We ran DFT (r2SCAN) on La4In2O (space group I4/mmm) and found that its La 5d PDOS at EF (states/eV/La atom) is 0.45, its La 4f PDOS at EF (states/eV/La atom) is 0.062, its In 5s PDOS at EF (states/eV/In atom) is 0.012, its In 5p PDOS at EF (states/eV/In atom) is 0.26 and its O 2p PDOS at EF (states/eV/O atom) is 0.012.
We ran DFT (r2SCAN) on Sc3Cu2In3 (space group P-62m) and found that its ΔHf is -0.44 eV per atom.
When Aurivillius-phase La2Bi2Ti3O12 is calculated with DFT (r2SCAN), the electron density-of-states effective mass is 1.1 mₑ, the NC (300 K) is 2.8e+19 cm⁻³, the energy offset of the second conduction band from the first is 0.26 eV, the hole effective mass is 2.0 mₑ, the valence-band density-of-states effective mass is 3.1 mₑ and the Nv at 300 K is 1.4e+20 cm⁻³.
When Ti3Rh2Pt2 (space group C2/m) is calculated with DFT (r2SCAN), the 3d-projected electron count per Ti site in the occupied bands is 2.8, the Ti 3d-band center vs. EF (occupied states) is -2.64 eV, the 4d-projected electron count per Rh site in the occupied bands is 8.3, the Rh 4d-band center vs. EF (occupied states) is -3.18 eV, the 5d-projected electron count per Pt site in the occupied bands is 8.9 and the Pt 5d-band center vs. EF (occupied states) is -4.01 eV.
We ran r2SCAN+U on Bi2Fe4O9 (space group Pbam) and found that its V/N is 13.7 Å^3/atom. Experimentally, it has a volume of 13.43 Å³/atom (diffraction).
We ran r2SCAN+U and HSE06 on PbMnO(BO3) (space group Pnma) and found that its electronic dielectric constant is 4.42, its ionic part of the relative permittivity is 10.6, its refraction index is 2.10, its birefringence δ is 0.179, its R (below Eg) is 0.126 and its electronic polarizability is 11.1 Å³ per formula unit.
We ran r2SCAN+SOC on HfVS2Se2 (space group C2/m) and found that its calculated energy band gap is 0.00 eV.
We ran DFT (r2SCAN) on NbPt14Zn (space group P4/mmm) and found that its average interband ε₂ between 800 and 2500 nm is 68.
When Ti5WO13 (space group P21/c) is calculated with hybrid DFT (HSE06), the electronic dielectric constant is 5.69, the wavenumber of the lowest optical phonon at the Γ point is 34 1/cm and the highest Γ-point phonon frequency including LO–TO splitting is 1007 1/cm.
We ran hybrid DFT (HSE06) on BaNiO2 (space group P3121) (all spins aligned parallel) and found that its largest local spin magnetic moment μ_spin is 1.671 μB.
When Li2RuO3 (space group C2/m) is calculated with DFT (r2SCAN), the ρ is 5.18 g cm⁻³, the formation energy ΔEcp relative to the most competing phases is -7 meV per atom, the cohesion energy is 4.71 eV per atom and the density of states at the Fermi level is 0.02 per eV per atom.
We ran DFT (r2SCAN) on a neutral missing Hg atom (v_Hg) in Cu2HgSiS4 (space group Pmn21) (Hg-rich conditions) and found that its unrelaxed defect formation energy is 1.18 eV and its variation of the total magnetic moment is 0.0 μB.
When MnFe2PtNi2 (space group P4mm) (biaxially strained by +2% in the (001) plane, cell otherwise fixed) is calculated with PBEsol+DMFT, the maximum dynamically screened moment of a d shell in the paramagnetic state is 3.555 μB and the largest instantaneous d-shell magnetic moment is 3.711 μB.
When KCoCrF6 (space group P-1) is calculated with r2SCAN+U, the hole mass 3° off the a-axis is 9.7 mₑ.
When Mn2ZnGe (space group P4/mmm) is calculated with DFT (r2SCAN), the compression modulus is 96 GPa.
We ran DFT (r2SCAN) on AgIn3 (space group R-3m) and found that its Ag 4d PDOS at EF (states/eV/Ag atom) is 0.050, its In 5s PDOS at EF (states/eV/In atom) is 0.12 and its In 5p PDOS at EF (states/eV/In atom) is 0.29.
When MnAu4Zn5 (space group P4/mmm) is calculated with DFT (r2SCAN), the zz component of the Mn electric-field-gradient tensor in its principal axis system is -0.69 ×10²¹ V/m², the Mn quadrupolar asymmetry parameter ηQ is 0.00, the abs(CQ) for Mn is 5.54 MHz and the maximum manganese nuclear quadrupole resonance (NQR) frequency is 1.66 MHz.
When BPS4 (space group I-4) is calculated with DFT (r2SCAN), the ρ is 2.46 g cm⁻³, the formation energy ΔEcp relative to the most competing phases is 22 meV per atom and the cohesion energy is 3.91 eV per atom. Experimentally, BPS4 (α, orthorhombic, I222) has a density of 2.12 g/cm³ (calculated from measured lattice parameters, X-ray).
We ran DFT (r2SCAN) on YRhPtSi2 (space group I-4m2) and found that its 3p-projected electron count per Si site in the occupied bands is 2.9 and its Si 3p-band center vs. EF (occupied states) is -4.38 eV.
We ran r2SCAN+U on Mn3O5 (space group P-1) and found that its calculated energy band gap is 0.00 eV.
We ran DFT (r2SCAN) on Mo2Be3B2 (space group C2/m) and found that its V/N is 9.3 Å^3/atom.
When interstitial Cu in AgI3O8 (space group Pnc2) is calculated with r2SCAN with HSE06 band edges, the E(2+/+) - E_VBM is 0.95 eV, the E_CBM - E(2+/+) is 2.78 eV, the E(+/−) - E_VBM is 2.13 eV and the E_CBM - E(+/−) is 1.59 eV.
We ran DFT (r2SCAN) on sulvanite-type Cu3TaS4 and found that its electron Fröhlich parameter αe is 0.159, its polaron binding energy for electrons is 7.7 meV, its effective mass of the electron polaron is 1.3 mₑ, its hole Fröhlich coupling constant is 0.135, its polaron binding energy for holes is 6.5 meV and its effective mass of the hole polaron is 0.96 mₑ.
When BaGa4O7 (space group Pmn21) is calculated with DFT (r2SCAN) (remark: signs depend on the cell's orientation), the piezoelectric matrix element d15 (strain-charge form) is 8.0 pC/N, the piezoelectric matrix element d24 (strain-charge form) is 16.2 pC/N, the piezoelectric matrix element d31 (strain-charge form) is -0.8 pC/N, the piezoelectric matrix element d32 (strain-charge form) is -4.9 pC/N and the piezoelectric matrix element d33 (strain-charge form) is 30.0 pC/N.